First-principles data

compound & symmetry & method & remark & result & measured \\
\hline
Zn6InGa8 & R-3 & r2SCAN & - & energy above hull 86 meV/atom; cohesive energy 2.18 eV/atom; states at Fermi level 0.30 per eV per atom; unenhanced Sommerfeld coefficient 10.5 mJ/(mol K²); density 6.68 g/cm³ & - \\
a-Si-N-H (10 at.% N and 7 at.% H, balance Si, density 2.191 g/cm³) & - & r²SCAN+rVV10 & a learned potential made the glass & vibrational entropy at 300 K 2.24 k_B per atom; zero-point energy 74.4 meV/atom & - \\
PaRbS$_{2}$ & No. 166 & r²SCAN+rVV10 & - & energy above hull 55 meV/atom; cohesive energy 5.17 eV/atom; states at Fermi level 0.53 per eV per atom; unenhanced Sommerfeld coefficient 4.96 mJ/(mol K²); density 5.82 g/cm³; formation energy with spin-orbit coupling -1.705 eV/atom & - \\
Ba$_{4}$Co$_{3}$NbO$_{12}$ & No. 1 & r²SCAN+U & - & vibrational entropy (50 K) 30 J/(mol K); vibrational entropy (100 K) 110 J/(mol K); vibrational entropy (200 K) 278 J/(mol K); vibrational entropy (298 K) 420 J/(mol K); vibrational entropy (600 K) 724 J/(mol K); vibrational entropy (1000 K) 968 J/(mol K) & - \\
AuBa$_{2}$Pd & No. 123 & r2SCAN & - & energy above hull 36 meV/atom; cohesive energy 3.56 eV/atom; states at Fermi level 0.52 per eV per atom; unenhanced Sommerfeld coefficient 4.88 mJ/(mol K²); density 7.94 g/cm³; formation energy with spin-orbit coupling -0.646 eV/atom & - \\
Ni$_{3}$Si$_{2}$Y & No. 12 & r2SCAN & - & energy above hull 0.0 meV/atom; cohesive energy 5.34 eV/atom; states at Fermi level 0.47 per eV per atom; unenhanced Sommerfeld coefficient 6.66 mJ/(mol K²); density 6.39 g/cm³ & - \\
CuCo$_5$MoTa & P4/mmm & PBEsol+DMFT & - & electronic heat capacity coefficient γ 19.256 mJ/(mol K²) & - \\
AsIn$_{4}$PSb$_{2}$ & No. 111 & PBEsol & - & lowest optical phonon at the zone centre (negative if imaginary) 41.43 cm⁻¹; mean linear thermal expansion coefficient at 300 K 4.119 10⁻⁶/K; mean Grüneisen parameter at 300 K 0.481; heat capacity at constant pressure at 300 K 190.56 J/(mol K); entropy at 298.15 K 325.68 J/(mol K) & - \\
RbHo2Cu3S5 & Cmcm & r2SCAN & - & vibrational entropy (50 K) 56 J/(mol K); vibrational entropy (100 K) 148 J/(mol K); vibrational entropy (200 K) 294 J/(mol K); vibrational entropy (298 K) 393 J/(mol K); vibrational entropy (600 K) 579 J/(mol K); vibrational entropy (1000 K) 717 J/(mol K) & - \\
Co$_{7}$NiSi$_{16}$ & No. 225 & r2SCAN & - & vibrational entropy (50 K) 14 J/(mol K); vibrational entropy (100 K) 82 J/(mol K); vibrational entropy (200 K) 290 J/(mol K); vibrational entropy (298 K) 473 J/(mol K); vibrational entropy (600 K) 854 J/(mol K); vibrational entropy (1000 K) 1152 J/(mol K) & - \\
NO$_{7}$Te$_{2}$ & No. 62 & r²SCAN+rVV10 & - & energy above hull 185 meV/atom; cohesive energy 3.64 eV/atom; states at Fermi level 0.21 per eV per atom; unenhanced Sommerfeld coefficient 4.9 mJ/(mol K²); density 4.39 g/cm³; formation energy with spin-orbit coupling -0.652 eV/atom & - \\
Cr$_{2}$NiSe$_{4}$ & No. 12 & r2SCAN & - & vibrational entropy (50 K) 18.2 J/(mol K); vibrational entropy (100 K) 70.0 J/(mol K); vibrational entropy (200 K) 162.4 J/(mol K); vibrational entropy (298 K) 225.4 J/(mol K); vibrational entropy (600 K) 343.7 J/(mol K); vibrational entropy (1000 K) 431.9 J/(mol K) & - \\
LuNi$_{2}$O$_{4}$ & No. 227 & r²SCAN+U & - & energy above hull 154 meV/atom; states at Fermi level 0.49 per eV per atom; unenhanced Sommerfeld coefficient 8.12 mJ/(mol K²); density 7.45 g/cm³ & - \\
CoTa & No. 129 & PBEsol+DMFT & - & electronic heat capacity coefficient γ 9.200 mJ/(mol K²) & - \\
AlNb$_{14}$W & No. 123 & r2SCAN & - & energy above hull 31 meV/atom; cohesive energy 6.39 eV/atom; states at Fermi level 1.10 per eV per atom; unenhanced Sommerfeld coefficient 41.6 mJ/(mol K²); density 8.84 g/cm³; formation energy with spin-orbit coupling -0.040 eV/atom & - \\
CoFeSn$_{4}$ & No. 97 & PBEsol+DMFT & - & electronic heat capacity coefficient γ 53.304 mJ/(mol K²) & - \\
a-Sb$_{0.4}$P$_{0.09}$Se$_{0.51}$ & - & r²SCAN+rVV10 & a learned potential made the glass & vibrational entropy at 300 K 5.26 k_B per atom; zero-point energy 24.0 meV/atom & - \\
B$_{2}$CEuNi$_{2}$ & No. 139 & r2SCAN & - & energy above hull 0.0 meV/atom; cohesive energy 5.66 eV/atom; states at Fermi level 0.59 per eV per atom; unenhanced Sommerfeld coefficient 8.34 mJ/(mol K²); density 7.54 g/cm³ & - \\
CaLaRu$_{2}$Si$_{2}$ & No. 99 & r2SCAN & - & energy above hull 1 meV/atom; cohesive energy 5.44 eV/atom; states at Fermi level 0.58 per eV per atom; unenhanced Sommerfeld coefficient 8.16 mJ/(mol K²); density 5.83 g/cm³ & - \\
Dy$_{2}$O$_{3}$ & No. 164 & r²SCAN, harmonic, at constant volume & - & harmonic heat capacity at 298 K by r2SCAN 101.5 J/(mol K) & Dy2O3 (Ia-3): heat capacity = 116.3 J/(mol K) (298.15 K, evaluated compilation) \\
AsMg$_{2}$Pd$_{3}$ & No. 166 & PBEsol+DMFT & - & electronic heat capacity coefficient γ 5.568 mJ/(mol K²) & - \\
AlIr$_{2}$La$_{2}$ & No. 71 & r2SCAN & - & energy above hull 33 meV/atom; cohesive energy 5.99 eV/atom; states at Fermi level 0.61 per eV per atom; unenhanced Sommerfeld coefficient 7.20 mJ/(mol K²); density 10.23 g/cm³; formation energy with spin-orbit coupling -0.831 eV/atom & - \\
Mg$_{2}$O$_{8}$Pt$_{3}$ & No. 12 & r2SCAN & - & isochoric heat capacity (50 K) 27 J/(mol K); isochoric heat capacity (100 K) 78 J/(mol K); isochoric heat capacity (200 K) 174 J/(mol K); isochoric heat capacity (298 K) 234 J/(mol K); isochoric heat capacity (600 K) 296 J/(mol K); isochoric heat capacity (1000 K) 313 J/(mol K) & - \\
MoTa$_{4}$ & No. 87 & PBEsol+DMFT & - & electronic heat capacity coefficient γ 13.140 mJ/(mol K²) & - \\
Zr2Ga2Al & C2/m & r2SCAN & - & energy above hull 19 meV/atom; cohesive energy 4.79 eV/atom; states at Fermi level 0.41 per eV per atom; unenhanced Sommerfeld coefficient 4.85 mJ/(mol K²); density 6.33 g/cm³ & - \\
Ga$_{3}$N$_{5}$Sc$_{2}$ & No. 31 & PET-MAD, harmonic, at constant volume, on a structure that the potential relaxed and DFT didn't & - & harmonic heat capacity at 298 K by a learned potential 181 J/(mol K) & - \\
Ca$_{3}$LaMg$_{4}$ & No. 123 & r2SCAN & - & energy above hull 21 meV/atom; cohesive energy 2.22 eV/atom; states at Fermi level 0.79 per eV per atom; unenhanced Sommerfeld coefficient 14.96 mJ/(mol K²); density 2.35 g/cm³ & - \\
AgCrZr$_{2}$ & No. 129 & PET-OMat, harmonic, on a structure that the potential relaxed and DFT didn't & - & ratio of the lowest phonon gap's upper edge to its lower (1 if there is no gap) by a learned potential 1; zero-point energy by a learned potential 28.2 meV per atom; vibrational entropy at 298 K by a learned potential 141.6 J/(mol K) & - \\
Ba$_{2}$Ge$_{4}$Ir$_{4}$Mg & No. 63 & r2SCAN & - & energy above hull 0.0 meV/atom; cohesive energy 5.20 eV/atom; states at Fermi level 0.40 per eV per atom; unenhanced Sommerfeld coefficient 10.4 mJ/(mol K²); density 9.80 g/cm³; formation energy with spin-orbit coupling -0.664 eV/atom & - \\
As$_{2}$Mg$_{2}$Y & No. 164 & PBEsol & - & lowest optical phonon at the zone centre (negative if imaginary) 126.9 cm⁻¹; mean linear thermal expansion coefficient at 300 K 12.84 10⁻⁶/K; mean Grüneisen parameter at 300 K 1.493; heat capacity at constant pressure at 300 K 119.30 J/(mol K); entropy at 298.15 K 162.75 J/(mol K) & - \\
Ga$_6$Fe$_6$Er & Immm & r2SCAN & - & energy above hull 0.0 meV/atom; states at Fermi level 0.39 per eV per atom; unenhanced Sommerfeld coefficient 12.1 mJ/(mol K²); density 8.34 g/cm³; net moment without 4f moments 13.05 μB per formula unit & - \\
Ni$_{5}$O$_{15}$Sr$_{6}$ & No. 155 & r²SCAN+U & - & isochoric heat capacity (50 K) 88 J/(mol K); isochoric heat capacity (100 K) 224 J/(mol K); isochoric heat capacity (200 K) 408 J/(mol K); isochoric heat capacity (298 K) 507 J/(mol K); isochoric heat capacity (600 K) 606 J/(mol K); isochoric heat capacity (1000 K) 632 J/(mol K) & - \\